InOF (R-3m); HSE06@PBE; calculated lowest direct band-gap energy E$_{dir}$ 3.450 eV
MgI$_{2}$ (No. 194); GW (G0W0@PBE); calculated lowest direct band-gap energy E$_{dir}$ 3.341 eV
LiScO$_{2}$ (No. 141); rev-vdW-DF2; calculated lowest direct band-gap energy E$_{dir}$ 3.893 eV
ordered In$_{0.5}$Ga$_{0.5}$N (No. 115); GW (G0W0@PBE); calculated lowest direct band-gap energy E$_{dir}$ 0.896 eV; vs experimental value: In0.5Ga0.5N (alloy, wurtzite, P63mc): band gap 1.75 eV (film, 295 K, optical absorption)
CaMg$_{2}$As$_{2}$ (No. 164), under an applied pressure of 3 GPa; GW (G0W0@PBE); calculated lowest direct band-gap energy E$_{dir}$ 2.720 eV
GaBAs$_{2}$ (No. 160), +2.4% equibiaxial strain in (0001), other strain components zero; DFT (PBEsol); calculated lowest direct band-gap energy E$_{dir}$ 0.169 eV
cristobalite-type BPO4 (I-4), at 16 GPa; HSE06@PBE; calculated lowest direct band-gap energy E$_{dir}$ 10.62 eV
rock-salt PbTe (Fm-3m); GLLB-SC; calculated lowest direct band-gap energy E$_{dir}$ 1.351 eV; vs experimental value: smallest direct gap 0.32 eV (rocksalt, 300 K)
ZrSnS$_{4}$, sheet; DFT (PBE); calculated lowest direct band-gap energy E$_{dir}$ 0.856 eV
AlBN$_{2}$ (No. 115), +1.5% equibiaxial strain in (001); DFT-LDA; calculated lowest direct band-gap energy E$_{dir}$ 2.848 eV
KScO$_{2}$ (No. 166); PBE0; calculated lowest direct band-gap energy E$_{dir}$ 6.659 eV
B$_{2}$PSb (No. 160), -1.5% uniaxial strain parallel to [0001]; PBE+D3(BJ); calculated lowest direct band-gap energy E$_{dir}$ 1.523 eV
ordered Zn$_{0.5}$Cd$_{0.5}$CO$_{3}$ (No. 148); HSE06@PBE; calculated lowest direct band-gap energy E$_{dir}$ 6.088 eV
InAlO$_{3}$ (No. 160); DFT (PBE); calculated lowest direct band-gap energy E$_{dir}$ 2.262 eV
RbICl$_{2}$ (No. 166), lattice parameters set to CsICl$_{2}$ values; PBEsol0; calculated lowest direct band-gap energy E$_{dir}$ 4.155 eV
half-Heusler LiZnN; DFT (PBEsol); calculated lowest direct band-gap energy E$_{dir}$ 0.714 eV; vs experimental value: band gap 1.91 eV (at an unstated temperature)
SiO2, (10-10) film, about 7 Å thick, with Se for the outermost O; HSE06@PBE; calculated lowest direct band-gap energy E$_{dir}$ 2.559 eV
TiRuTe (No. 216), (110) face, 8.6 Å thick; r2SCAN meta-GGA; calculated lowest direct band-gap energy E$_{dir}$ 0.396 eV
ordered Sc$_{0.5}$Al$_{0.5}$N (No. 115), -2.4% equibiaxial strain in (001), other strain components zero; DFT (PBE); calculated lowest direct band-gap energy E$_{dir}$ 2.980 eV
zinc-blende ZnS, -1.2% equibiaxial strain in (001); HSE06@PBE; calculated lowest direct band-gap energy E$_{dir}$ 3.430 eV; vs experimental value: unstrained ZnS (β, F-43m): band gap 3.54 eV (300 K)
InBN$_{2}$ (No. 115), -3% equibiaxial strain in (001), other strain components zero; r2SCAN meta-GGA; calculated lowest direct band-gap energy E$_{dir}$ 1.213 eV
ordered Al$_{0.5}$Ga$_{0.5}$N (No. 166), lattice parameters set to ScGaN$_{2}$ values; HSE06 hybrid DFT; calculated lowest direct band-gap energy E$_{dir}$ 2.744 eV
rock-salt LiCl (Fm-3m); GW (G0W0@PBE); calculated lowest direct band-gap energy E$_{dir}$ 9.160 eV; vs experimental value: band gap 9.4 eV (rock salt, mostly low-temperature values)
cubic perovskite RbZnF$_{3}$, lattice parameters set to KZnF$_{3}$ values; r2SCAN meta-GGA; calculated lowest direct band-gap energy E$_{dir}$ 6.551 eV
LiBaAs (No. 187), under an applied pressure of 1 GPa; GW (G0W0@PBE); calculated lowest direct band-gap energy E$_{dir}$ 1.116 eV
perovskite KZnF$_{3}$; GLLB-SC; calculated lowest direct band-gap energy E$_{dir}$ 8.710 eV
antifluorite Na$_{2}$Se (No. 225), +2% equibiaxial strain in (001); GW (G0W0@PBE); calculated lowest direct band-gap energy E$_{dir}$ 3.548 eV
LaYO$_{3}$ (No. 156), under an applied pressure of 1.5 GPa; PBE0; calculated lowest direct band-gap energy E$_{dir}$ 6.734 eV
AlBP$_{2}$ (No. 160), -1% uniaxial strain parallel to [11-20]; WC; calculated lowest direct band-gap energy E$_{dir}$ 1.403 eV
MgSnZn2O4 (Cm), +3% uniaxial strain along [001]; HSE06@PBE; calculated lowest direct band-gap energy E$_{dir}$ 2.874 eV
antifluorite K$_{2}$Te; GW (G0W0@PBE); calculated lowest direct band-gap energy E$_{dir}$ 3.747 eV
Mg$_{3}$CdZn$_{2}$O$_{6}$ (No. 8), +2.4% equibiaxial strain in (001); PBEsol+D3; calculated lowest direct band-gap energy E$_{dir}$ 1.575 eV